First-principles data

CaMg2SnCl8 (space group P2/m)
functional: r2SCAN+rVV10
energy above hull: 55 meV/atom
cohesive energy: 3.72 eV/atom
density: 2.73 g/cm³
formation energy with spin-orbit coupling: -2.063 eV/atom

Sr6(BP4O16)(PO4) (space group I-4c2)
functional: r2SCAN
energy above hull: 7 meV/atom
cohesive energy: 5.88 eV/atom
density: 3.69 g/cm³
experiment: density 3.683 g/cm³ (tetragonal, X-ray density)

lithium plutonium oxide Li8PuO6 (space group R-3)
functional: r2SCAN+U
energy above hull: 18 meV/atom
density: 4.57 g/cm³
experiment: density 4.42 g/cm³ (hexagonal)

thallium lead manganese chloride TlPbMn2Cl8 (space group P-3)
functional: r2SCAN+U+rVV10
energy above hull: 148 meV/atom
density: 4.03 g/cm³
formation energy with spin-orbit coupling: -1.223 eV/atom

Na2LiSbCl6 (space group R3)
functional: r2SCAN+rVV10
energy above hull: 38 meV/atom
cohesive energy: 3.14 eV/atom
density: 2.68 g/cm³
formation energy with spin-orbit coupling: -1.681 eV/atom

thallium ruthenium fluoride TlRuF6 (space group R-3m)
functional: r2SCAN
energy above hull: 0.0 meV/atom
cohesive energy: 3.79 eV/atom
density: 5.41 g/cm³
formation energy with spin-orbit coupling: -2.055 eV/atom

C13H13N5O (space group P-1)
functional: r2SCAN+rVV10
energy above hull: 190 meV/atom
cohesive energy: 5.01 eV/atom
density: 1.53 g/cm³

Sb2OSe2 (space group C2/m)
functional: r2SCAN+rVV10
energy above hull: 6 meV/atom
cohesive energy: 3.44 eV/atom
density: 5.80 g/cm³
formation energy with spin-orbit coupling: -0.658 eV/atom

Li-La-Pd-Sn compound LiLaPdSn (space group F-43m)
functional: r2SCAN
energy above hull: 0.0 meV/atom
cohesive energy: 4.02 eV/atom
density: 7.31 g/cm³
formation energy with spin-orbit coupling: -0.802 eV/atom

Rb3HTe (space group Pm-3m)
functional: r2SCAN+rVV10
energy above hull: 0.0 meV/atom
cohesive energy: 2.33 eV/atom
density: 3.75 g/cm³
formation energy with spin-orbit coupling: -0.858 eV/atom

barium scandium gallium oxide Ba2ScGaO5 (space group Imma)
functional: r2SCAN
energy above hull: 11 meV/atom
cohesive energy: 5.83 eV/atom
density: 5.67 g/cm³

tetragonal Ba2YCu3O6 (space group P4/mmm)
functional: r2SCAN
remark: One compound that might be among its lowest competing phases, Ba14Y7Cu20O42 (from the Materials Project, space group P1, with 83 atoms in its primitive cell), went uncalculated, so the energy above the hull may be too low
energy above hull: 0.0 meV/atom